Calculated properties

We ran SevenNet-l3i5 (machine-learned potential) on ZrSiO4 [I41/amd] and found that its cell volume per atom is 11.3 A^3/atom. In experiments on it, the volume is 10.94 Å³/atom (diffraction).
We ran r2SCAN meta-GGA on MnPt3Ga2 [C2/m, no. 12] and found that its manganese 3d density of states at the Fermi energy per eV per manganese atom is 0.19, its platinum 5d density of states at the Fermi energy per eV per platinum atom is 0.15, its gallium 4s density of states at the Fermi energy per eV per gallium atom is 0.039 and its gallium 4p density of states at the Fermi energy per eV per gallium atom is 0.18.
We ran r2SCAN meta-GGA on SmCr2Si2 [I4/mmm, no. 139] and found that its product of resistivity and electron mean free path along the least favourable axis is 26.4 ×10⁻¹⁶ Ω m².
When Ag3MnSc3Se8 [R-3m, no. 166] is calculated with HSE06 hybrid DFT, the calculated direct band gap is 0.61 eV.
We ran r2SCAN meta-GGA on YMgCu [Cmcm] and found that its E_f is -0.18 eV per atom.
We ran r²SCAN+U on ZnNiGe2O6 [C2/c, no. 15] and found that its d ln μ/d ln V of the magnetic moment μ is 0.01 and its bulk modulus −V(∂P/∂V) is 114 GPa.
We ran r2SCAN meta-GGA on ScIrPtSn [F-43m, no. 216] and found that its cell volume per atom is 17.2 A^3/atom.
When a hydrogen interstitial (H_i) in 2H-molybdenum diselenide is calculated with HSE06 hybrid DFT, the (0/+) thermodynamic transition level above the valence band edge is 0.96 eV and the (0/+) thermodynamic transition level below the conduction band edge is 0.46 eV.
We ran r²SCAN+rVV10 on RbLiUTe3 [Cmcm, no. 63] and found that its E_hull is 5 meV/atom, its cohesive energy is 3.84 eV per atom, its crystallographic density Dx is 5.80 g/cc and its formation energy per atom including spin-orbit coupling is -1.178 eV per atom.
When SrRhPdSn2 [P4/nmm, no. 129] is calculated with r2SCAN meta-GGA, the average Bader charge of Sr is 1.43 e, the average Bader charge of Rh is -0.78 e, the average Bader charge of Pd is -1.01 e and the average Bader charge of Sn is 0.18 e.
When YNb2Si2 [I4/mmm, no. 139] is calculated with r2SCAN meta-GGA, the DOS at EF is 0.33 per eV per atom.
When ZnMn2Te4 [Fd-3m, no. 227] is calculated with r²SCAN+rVV10, the electric field gradient (EFG) Vzz at zinc nuclei is 0.00 ×10²¹ V/m², the electric field gradient (EFG) Vzz at manganese nuclei is 0.25 ×10²¹ V/m², the η of the EFG at Mn is 0.00, the magnitude of the Mn quadrupole coupling constant is 1.98 MHz, the highest ν_NQR(Mn) is 0.595 MHz and the electric field gradient (EFG) Vzz at tellurium nuclei is 5.75 ×10²¹ V/m².
We ran HSE06 + SOC on rucklidgeite (PbBi2Te4) and found that its intrinsic electrical conductivity in the a direction divided by the relaxation time at 300 K is 0.39 ×10¹⁸ per Ω m s, its intrinsic electrical conductivity in the a direction divided by the relaxation time at 600 K is 2.6 ×10¹⁸ per Ω m s, its intrinsic electrical conductivity in the a direction divided by the relaxation time at 900 K is 5.9 ×10¹⁸ per Ω m s, its c-axis electrical conductivity per relaxation time σ/τ of the undoped material at 300 K is 0.047 ×10¹⁸ per Ω m s, its c-axis electrical conductivity per relaxation time σ/τ of the undoped material at 600 K is 0.43 ×10¹⁸ per Ω m s and its c-axis electrical conductivity per relaxation time σ/τ of the undoped material at 900 K is 1.2 ×10¹⁸ per Ω m s.
When tetragonal AgGaSe2 (110) with a tetragonal MgGeAs2 (110) overlayer is calculated with r²SCAN+rVV10, the ideal work of adhesion is 1.28 J/m^2, the minimum distance across the interface is 2.40 angstrom and the dipole at the interface is -0.25 eV.
We ran HSE06 hybrid DFT on a phosphorus-on-gallium antisite (P_Ga) in ordered In0.75Ga0.25P [P-43m, no. 215] and found that its (+/2+) thermodynamic transition level above the valence band edge is 1.05 eV, its (+/2+) thermodynamic transition level below the conduction band edge is 0.52 eV, its (0/+) thermodynamic transition level above the valence band edge is 1.11 eV and its (0/+) thermodynamic transition level below the conduction band edge is 0.46 eV.
When Ba2HgO2Br2 [C2/m, no. 12] (+2.4% uniaxial strain along [001], other dimensions held) is calculated with r2SCAN meta-GGA, the softest optical mode frequency at q = 0 (negative if unstable) is 57.38 1/cm, the ε∞ (isotropic average) is 3.571 and the long-wavelength index of refraction (isotropic average) is 1.890.